Crystal  Symmetry  Case  Functional  Result  measured
PrZrO2N  P21/c  -  DFT-r2SCAN  lattice contribution to the thermal conductivity at 300 K, maximized over direction (Boltzmann equation, r2SCAN functional) 5.93 W m-1 K-1; κ-weighted median phonon MFP (r2SCAN, BTE, 300 K) 65.7 nm; average LTC at 300 K excluding isotope scattering, from r2SCAN Boltzmann transport calculations 5.43 W m-1 K-1; four-phonon scattering fraction for heat-carrying modes at 300 K from the Boltzmann transport equation with r2SCAN 6 %  -
NdOs2B2  Fddd  -  DFT-r2SCAN  crystal density 12.04 g cm⁻³; energy relative to the most stable decomposition products -52 meV per atom; density of states at the Fermi energy 0.34 per eV per atom  -
Pt-Zn compound PtZn  Pm$\bar{3}$m  -  DFT-PBE  calculated energy band gap 0.0 eV  -
Ca$_{2}$N (calcium nitride)  R$\bar{3}$m  under biaxial strain of -1.5% in the (0001) plane  PET-OMAD-S (machine-learned potential)  lowest optical phonon frequency at Γ (imaginary shown as negative) 178.8 cm⁻¹  -
3R-MoSe$_{2}$  -  2D sheet, 2-layer slab  PBE+D3(BJ)  energy of cleavage 0.6 J/m²  -
Al$_{2}$GaNP$_{2}$  P3m1  -  PET-OMat-S+D3(BJ) (machine-learned potential)  lowest optical phonon frequency at Γ (imaginary shown as negative) 78.91 cm⁻¹  -
AsCa$_{2}$Cl  R$\bar{3}$m  -  DFT-PBEsol  lowest optical phonon frequency at Γ (imaginary shown as negative) 83.93 cm⁻¹; relative permittivity ε$_{r}$ (electronic contribution, averaged over directions) 6.145; directionally averaged long-wavelength refractive index 2.479  -
Cl$_{4}$Cs$_{2}$Ge  Cmcm  without spin polarization  r2SCAN+rVV10  crystal density 3.36 g cm⁻³; energy of cohesion 3.35 eV per atom  -
Cu-Ru compound CuRu$_{3}$  P$\bar{6}$m2  -  MACE-MPA-0 (machine-learned potential)  average volume per atom 14 Å³ per atom  -
hcp Zn  -  -  DFT-r2SCAN  phonon-induced electrical resistivity parallel to the basal plane at 300 K 5.545 μΩ cm; e-ph resistivity at 300 K (I ∥ c) 4.896 μΩ cm; λ$_{ep}$ 0.356; electron mean free path at 300 K 19.73 nm  resistivity 5.8 μΩ cm (in the basal plane, heading says room temperature, text says near 0 C), resistivity 6.15 μΩ cm (hexagonal, along c), electron–phonon coupling constant 0.38 (by McMillan's formula, from measured Tc with mu* = 0.13)
Cu2Au  Pnma  -  DFT-r2SCAN  crystal density 13.21 g cm⁻³; energy relative to the most stable decomposition products 8 meV per atom; energy of cohesion 3.78 eV per atom; density of states at the Fermi energy 0.30 per eV per atom  -
antifluorite Li$_{2}$Te  -  -  DFT-PBEsol  average volume per atom 22 Å³ per atom  volume 22.93 Å³/atom (diffraction)